DFT results

r²SCAN+rVV10 gives Tl$_{2}$Sn$_{3}$Se$_{6}$ (C2/m, no. 12) a bare Drude plasma energy of 2.38 eV, a minimum unscreened plasma energy over polarizations of 2.04 eV, a lowest plasmon frequency of 15.90 eV, a solar absorptance α$_{s}$ (opaque) of 64 %, a visible transmittance T$_{vis}$ at a film thickness of 10 nm of 44 % and a width of the hyperbolic region of 0.00 eV.

r²SCAN+D3(BJ) predicts that AgSe2O5 (C2/c) has a ΔE$_{f}$ of -0.67 eV atom⁻¹.

r²SCAN with HSE06 band edges predicts that aluminum on the tin site (AlSn) in magnesium tin nitride (MgSnN$_{2}$) (I-42d, no. 122) (remark: further charges may be stable) has an ε(0/-1) − E$_{v}$ of 0.71 eV and an E$_{c}$ − ε(0/-1) of 1.46 eV.

r²SCAN + spin-orbit coupling predicts that electrons in BaLa$_{2}$MgO$_{5}$ (Immm, no. 71) has a maximum S²σ/τ at 300 K of 4.7 ×10¹⁰ W/(m K² s), a maximum S²σ/τ at 600 K of 15 ×10¹⁰ W/(m K² s) and a maximum S²σ/τ at 900 K of 27 ×10¹⁰ W/(m K² s).

r²SCAN predicts that SrAgAuZn (R3m, no. 160) has a lightness (L*) of 87, a CIELAB a* of 0.00, a CIELAB b* of 5 and a metric chroma C*$_{ab}$ of 5.

r²SCAN+rVV10 gives the Pd(111) [Fm-3m]/KNdS$_{2}$(0001) [R-3m] interface a minimum interfacial distance of 3.21 Å and an interfacial dipole of 2.86 eV.

r²SCAN gives Sc$_{5}$PdAg$_{4}$ (P4/mmm, no. 123) a ρλ figure of merit along the worst transport axis of 14.7 ×10⁻¹⁶ Ω m².

PBEsol+DMFT gives L12 PtNi$_{3}$ (Pm-3m, no. 221) (uniaxially strained by +3% along [110]) a max. long-lived d moment (PM state) of 0.325 μB, a highest instantaneous on-site magnetic moment of the d electrons of 1.056 μB and a QP mass enhancement of 1.982.

r²SCAN+rVV10 with HSE06 band edges gives a film of BAs(110) [F-43m] on CaF$_{2}$(111) [Fm-3m] a hole barrier from BAs into CaF$_{2}$ of 6.17 eV and an electron barrier from CaF$_{2}$ into BAs of -1.57 eV.

r²SCAN predicts that TiPdCu$_{2}$ (Pmmn, no. 59) has an average interband dielectric loss factor ε″ over the 800–2500 nm band of 31.

Measurements on KTaO3 (Pm-3m) find a formation enthalpy of -1408 kJ/mol, or -2.919 eV/atom (perovskite, powder, calorimetry). r²SCAN predicts that cubic perovskite potassium tantalate has a ΔE$_{f}$ of -2.93 eV atom⁻¹.

r²SCAN+rVV10 shifted to the HSE06 gap gives PbPaBr$_{6}$ (R-3, no. 148) a n(0) of 1.94, an electronic contribution to the dielectric constant of 3.78, an index of refraction at 589 nm of 1.99, a long-wavelength Δn of 0.005, a birefringence (λ = 589 nm) of 0.003 and an Abbe number of 28.

r²SCAN gives Sr4GaTaO8 (Cmmm) a mean on-site interatomic force constant (IFC) for Sr of 115 N/m, a mean on-site interatomic force constant (IFC) for Ga of 270 N/m, a mean on-site interatomic force constant (IFC) for Ta of 557 N/m and a mean on-site interatomic force constant (IFC) for O of 178 N/m.

r²SCAN+rVV10 predicts that a random alloy of AgIn(Se$_{0.896}$S$_{0.104}$)$_{2}$ (I-42d, no. 122) has an average Ag–Se nearest-neighbor distance of 2.64 Å, an average Ag–S nearest-neighbor distance of 2.52 Å, an average In–Se nearest-neighbor distance of 2.60 Å and an average In–S nearest-neighbor distance of 2.49 Å.

r²SCAN predicts that Mn2TiSe4 (Cm) has an average Mn Bader charge of 1.16 e, an average Ti Bader charge of 1.72 e and an average Se Bader charge of -1.01 e.

r²SCAN predicts that tetragonal lanthanum vanadate(1 0 1) (I4$_{1}$/amd, no. 141) (La termination above 2 O, from the bulk band edges) has a conduction band minimum below the vacuum level of 2.11 eV.

r²SCAN+rVV10 gives C$_{24}$H$_{24}$CuN$_{6}$O$_{14}$S$_{2}$ (P-1, no. 2) a spacing between the uppermost valence band and the next one of like spin of 0.30 eV and an E$_{VBM}$ − E$_{VBM}$(opposite spin) of 0.27 eV.

HSE06 predicts that Ti$_{2}$InN (R3m, no. 160) (with the lattice vectors of Hf$_{2}$InN) has a DOS within ~0.2 eV of E$_{F}$ of 0.477 states/eV per atom and an average v$_{F}$ of 3.507 10⁵ m/s.

r²SCAN + spin-orbit coupling gives Mn$_{3}$RhTe$_{8}$ (R-3m, no. 166) an orbital magnetic moment of rhodium with spins along c of 0.024 μB and an orbital moment of Rh for a-axis magnetisation of 0.040 μB.

GGA-PBEsol predicts that Cd2HgSeTe2 (Cm) (remark: without LO-TO splitting) has a highest Γ-point phonon frequency of 176 1/cm.

r²SCAN+rVV10 shifted to the HSE06 gap predicts that CsAgYCl$_{5}$ (C2/c, no. 15) has a lowest photon energy with direct absorption coefficient α$_{dir}$ ≥ 1 μm⁻¹ of 5.09 eV, a theoretical blueshift of the absorption onset from the bandgap of 0.29 eV, a lowest photon energy with direct absorption coefficient α$_{dir}$ ≥ 10 μm⁻¹ of 5.63 eV, an optical absorption coefficient for vertical transitions at a wavelength of 589 nm of 0.00 per μm and a theoretical maximum power conversion efficiency of a 0.5 μm thick solar cell from direct absorption of 0.0 %.

r²SCAN predicts that Y2Fe3Ru (P63/mmc) has a magnetic moment of 1.15 μ_B/atom.

r²SCAN+rVV10 gives AlPTe4 (P-42c) (at 300 K) an a-axis lattice thermal conductivity of 0.93 W/mK, a LTC along the b-axis of 0.93 W/mK and a lattice part of the thermal conductivity along c of 0.63 W/mK.

r²SCAN+rVV10 gives RbKTe (Pnma, no. 62) a formation energy relative to the convex hull of 0.0 meV atom⁻¹, an E$_{coh}$ of 2.65 eV atom⁻¹, a volumetric mass density of 3.31 g cm⁻³ and a formation enthalpy with spin-orbit coupling of -1.221 eV atom⁻¹.